When the Si_As defect in α-aluminum arsenate is calculated with r2SCAN with HSE06 band edges (remark: further charges may be stable), the PL FWHM (300 K, electron capture, initial charge 0) is 0.77 eV.

We ran r2SCAN+rVV10 with HSE06 band edges on the V_S defect in palladium thiophosphate (Pd3P2S8) [#164] (2d site at (1/3, 2/3, 0.6), at the chemical potential limit minimizing the defect formation energy) and found that its formation energy (EF = Eg/2) is 0.87 eV.

Experiment gives unstrained Mg3BN3 (P63/mmc) a volume of 12.46 Å³/atom (diffraction). We ran vdW-DF3-opt1 on magnesium boron nitride (Mg3BN3) [#123] (+1% [001] uniaxial strain) and found that its volume is 10.7 Å³/atom.

When Mg2Sn2AsP3 [#5] is calculated with r2SCAN+rVV10, the Pugh ratio (K/G) is 2.22, the longitudinal sound velocity vL is 5.16 km/s, the transverse wave speed cT is 2.74 km/s, the Debye velocity is 3.06 km/s, the Debye temperature (ΘD) is 310 K and the glass limit of κ_lat is 0.69 W/mK.

We ran r2SCAN+U on MnNbF6 [P-1] and found that its convex hull distance ΔE_hull is 0.0 meV/atom and its theoretical density is 3.66 g/cm^3.

When the Co-Pt compound CoPt3 [#12] (biaxial ε∥ = +1.2%, (001) plane) is calculated with HSE, the lowest zone-centre optic mode frequency (negative when imaginary) is 83.12 cm⁻¹.

We ran r²SCAN on the Ti-Ru-Ga compound TiRu6Ga5 [#65] and found that its volume-normalised absorption cross-section of a small spherical particle in water over 400–700 nm is 11 μm²/μm³ and its volume-normalised absorption cross-section of a small spherical particle in water over 700–1350 nm is 9.8 μm²/μm³.

When MgW2Ir3 [P4/mmm] is calculated with r²SCAN, the W–Ir nearest-neighbor distance is 2.68 Å and the Mg–Ir nearest-neighbor distance is 2.76 Å.

When MgCdTeS [#156] is calculated with HSE, the calculated band-gap energy is 1.67 eV.

We ran r2SCAN+rVV10 on the Mössbauer hyperfine parameters of 119Sn in PbCdSnCl6 (lead cadmium tin chloride) [#102] and found that its Sn isomer shift relative to CaSnO3 or SnO2 is 4.38 mm/s, its Sn quadrupole splitting is 0.19 mm/s, its electric field gradient Vzz at Sn is -2.12 ×10²¹ V/m² and its electric field gradient asymmetry η at the tin nucleus is 0.66.

When SrPtSb [P63/mmc] is calculated with GGA-PBEsol, the volume is 26.4 Å³/atom.

When Zr6CuO (zirconium copper oxide) [#2] is calculated with r²SCAN, the O quadrupolar coupling magnitude is 0.951 MHz and the highest O NQR frequency is 0.269 MHz.

When Rb4Nb2Si8O23 [#2] is calculated with r²SCAN, the elastic stiffness C24 is -12.8 GPa, the elastic stiffness C25 is 0.5 GPa, the elastic stiffness C26 is -5.6 GPa, the elastic stiffness C34 is 5.0 GPa, the elastic stiffness C35 is 1.0 GPa and the elastic stiffness C36 is 11.2 GPa.

When the W-Rh compound WRh3 [#194] is calculated with r²SCAN, the DOS at the Fermi level (SOC included) is 0.77 per eV per atom and the cohesive energy with SOC is 6.11 eV atom⁻¹.

When Ga2GeO4F2 [Pnma] (at 600 K) is calculated with r²SCAN, the frequency at 50% cumulative lattice thermal conductivity is 64 cm⁻¹ and the frequency at 90% cumulative lattice thermal conductivity is 168 cm⁻¹.

We ran r²SCAN on the Mo-Pt compound Mo2Pt [#141] and found that its volume is 15.3 Å³/atom.